Calculated properties

plutonium disilicide (P6/mmm) | DFT (r2SCAN) (remark: not the ground state; doubtful: the cell isn't fully relaxed) | DOS within ~0.2 eV of E$_{F}$: 1.059 states/eV per atom | average band velocity magnitude at E$_{F}$: 2.698 10⁵ m/s | spin polarization around the Fermi energy: 35.86 % | largest atomic spin magnetic moment: 5.081 μ_B
intermetallic Sc$_{2}$Ni$_{2}$Zn (Immm), biaxial ε$_{∥}$ = -1.5%, (010) plane | EV93 | DOS within ~0.2 eV of E$_{F}$: 0.648 states/eV per atom
intermetallic Ni$_{2}$AuZn (P4/mmm), under 7.5 GPa pressure | MVS | DOS within ~0.2 eV of E$_{F}$: 0.802 states/eV per atom | average band velocity magnitude at E$_{F}$: 3.034 10⁵ m/s | spin polarization around the Fermi energy: -74.05 % | largest atomic spin magnetic moment: 0.371 μ_B
Sc$_{2}$PTe$_{2}$ (R-3m) | vdW-DF-C09 | DOS within ~0.2 eV of E$_{F}$: 0.500 states/eV per atom
zirconium disilicide (Cmcm) | vdW-DF-cx | DOS within ~0.2 eV of E$_{F}$: 0.253 states/eV per atom
CoCu$_{2}$Ba$_{2}$O$_{2}$S$_{2}$ (I4/mmm), under 12 GPa pressure | PBEsol+SOC | DOS within ~0.2 eV of E$_{F}$: 0.330 states/eV per atom | largest atomic spin magnetic moment: 1.470 μ_B | largest absolute orbital contribution to an atom's magnetic moment: 0.058 μ_B; vs lab value: CoCu2Ba2O2S2 (I4/mmm) at ambient pressure: ordered moment 4.5 μB (for Co, 5 K, powder neutron diffraction)
YHfCu4 (P4/mmm) | HSE12s | DOS within ~0.2 eV of E$_{F}$: 0.398 states/eV per atom
intermetallic V$_{2}$Re$_{7}$ (P-3m1), biaxial ε$_{∥}$ = -0.8%, (0001) plane | LDA (VWN) | DOS within ~0.2 eV of E$_{F}$: 0.827 states/eV per atom
intermetallic SrNb$_{2}$Ir$_{2}$ (I4/mmm) | r²SCAN+SOC | DOS within ~0.2 eV of E$_{F}$: 0.495 states/eV per atom
intermetallic Ni$_{2}$AgSn (Amm2) | DFT (r2SCAN) | DOS within ~0.2 eV of E$_{F}$: 0.634 states/eV per atom
intermetallic RhPdZnGa (P4mm) | DFT (LDA) | DOS within ~0.2 eV of E$_{F}$: 0.312 states/eV per atom | average band velocity magnitude at E$_{F}$: 6.026 10⁵ m/s
tantalum titanium molybdenum silicide (TaTiMo$_{2}$Si$_{4}$) (Pm) | LDA+SOC | DOS within ~0.2 eV of E$_{F}$: 0.527 states/eV per atom
ordered Sr$_{0.5}$Ca$_{0.5}$AuGa (P-3m1), uniaxially strained by -1.5% along [1-100] | HISS | DOS within ~0.2 eV of E$_{F}$: 0.419 states/eV per atom | E(ε) − E(0): 1.551 meV per atom | uniaxial stress σ (positive in tension): -1.406 GPa
sodium scandium titanium sulfide (Na$_{2}$ScTiS$_{4}$) (P2/m) | optPBE-vdW (remark: doubtful) | DOS within ~0.2 eV of E$_{F}$: 0.447 states/eV per atom
intermetallic Co$_{2}$AgGa$_{2}$ (P-3m1) | LDA (VWN) | DOS within ~0.2 eV of E$_{F}$: 0.866 states/eV per atom | largest atomic spin magnetic moment: 0.000 μ_B
intermetallic TaMnCo$_{2}$ (Fm-3m), (110) slab, film 6.2 angstroms in thickness | HISS | DOS within ~0.2 eV of E$_{F}$: 0.329 states/eV per atom | spin polarization around the Fermi energy: 57.53 % | largest atomic spin magnetic moment: 4.261 μ_B
intermetallic WCo$_{2}$Ni (P4/mmm), uniaxially strained by -1.2% along [001] | r²SCAN+rVV10 (remark: doubtful: the average over energy may be far from the value at the Fermi level itself, and can even change the other way) | DOS within ~0.2 eV of E$_{F}$: 0.510 states/eV per atom
CoAu5In2Bi2 (P3m1) | DFT (r2SCAN) (remark: doubtful) | DOS within ~0.2 eV of E$_{F}$: 0.420 states/eV per atom
ZrNbSi2Bi2 (P4mm), +2.4% uniaxial strain along [001], other dimensions held | DFT (r2SCAN) (remark: doubtful) | DOS within ~0.2 eV of E$_{F}$: 0.304 states/eV per atom
intermetallic VWRhPd (Pmmm) | DFT (r2SCAN) | DOS within ~0.2 eV of E$_{F}$: 0.583 states/eV per atom | average band velocity magnitude at E$_{F}$: 5.275 10⁵ m/s | Voigt–Reuss–Hill shear modulus: 131.2 GPa | Young's modulus (Voigt–Reuss–Hill average): 338.1 GPa | VRH Poisson's ratio: 0.289 | polycrystalline longitudinal elastic wave velocity v$_{l}$: 5.833 km/s
HfPd5In4 (P4/mmm) | BEEF-vdW | DOS within ~0.2 eV of E$_{F}$: 0.360 states/eV per atom
intermetallic Y$_{3}$Ru$_{2}$Ni (P4/mmm) | DFT-PBEsol | DOS within ~0.2 eV of E$_{F}$: 0.374 states/eV per atom | Voigt–Reuss–Hill shear modulus: 48.57 GPa | Young's modulus (Voigt–Reuss–Hill average): 127.5 GPa | elastic constant C$_{11}$: 205.2 GPa | elastic constant C$_{12}$: 65.83 GPa | elastic constant C$_{13}$: 71.40 GPa
intermetallic IrCo$_{2}$NiGa$_{4}$ (R-3m) | DFT (r2SCAN) | DOS within ~0.2 eV of E$_{F}$: 0.245 states/eV per atom | spin polarization around the Fermi energy: 11.74 % | Voigt–Reuss–Hill shear modulus: 77.55 GPa | Young's modulus (Voigt–Reuss–Hill average): 203.8 GPa | elastic constant C$_{11}$: 297.5 GPa | elastic constant C$_{12}$: 129.2 GPa
Cs2TcBr6 (Fm-3m), (110) surface, 11.1 Å film | optB88-vdW | DOS within ~0.2 eV of E$_{F}$: 1.605 states/eV per atom
SnZnS2, sheet, two layers, parallel, S over S | DFT (LDA) | DOS within ~0.2 eV of E$_{F}$: 0.274 states/eV per atom
Al$_{3}$NiLuLa$_{2}$Ge$_{2}$ (Amm2), uniaxially strained by +3% along [010] | DFT (r2SCAN) | DOS within ~0.2 eV of E$_{F}$: 0.467 states/eV per atom | E(ε) − E(0): 2.253 meV per atom | uniaxial stress σ (positive in tension): 1.314 GPa
ordered Mg$_{0.5}$Zn$_{1.5}$Pd (P6/mmm) | mBEEF | DOS within ~0.2 eV of E$_{F}$: 0.300 states/eV per atom
nickel silicide (Ni$_{7}$Si) (P-6m2) | DFT-PBEsol | DOS within ~0.2 eV of E$_{F}$: 1.522 states/eV per atom | spin polarization around the Fermi energy: -57.93 % | largest atomic spin magnetic moment: 0.498 μ_B | MAE per atom (> 0 for easy axis): 0.001 meV per atom | magnetocrystalline anisotropy energy density (positive for an easy axis): 0.019 MJ/m³ | orbital moment of the most magnetic element: 0.025 μ_B
ordered Sn$_{0.5}$Ge$_{0.5}$ (P-6m2), uniaxially strained by -3% along [0001] | hybrid DFT (HSE06) | DOS within ~0.2 eV of E$_{F}$: 0.024 states/eV per atom
intermetallic BaAu$_{2}$InBi (I-4m2), (100) slab, film 4.7 angstroms in thickness | DFT-PBEsol (remark: doubtful) | DOS within ~0.2 eV of E$_{F}$: 0.706 states/eV per atom
intermetallic MoRuCo$_{2}$ (I4/mmm), at the lattice parameters of TaRuCo$_{2}$ | DFT-PBEsol | DOS within ~0.2 eV of E$_{F}$: 1.238 states/eV per atom | average band velocity magnitude at E$_{F}$: 2.457 10⁵ m/s | spin polarization around the Fermi energy: 9.57 % | largest atomic spin magnetic moment: 0.100 μ_B
Hf2VAl (P4/mmm) | DFT-PBEsol | DOS within ~0.2 eV of E$_{F}$: 1.143 states/eV per atom | average band velocity magnitude at E$_{F}$: 2.681 10⁵ m/s | spin polarization around the Fermi energy: -19.52 % | largest atomic spin magnetic moment: 0.370 μ_B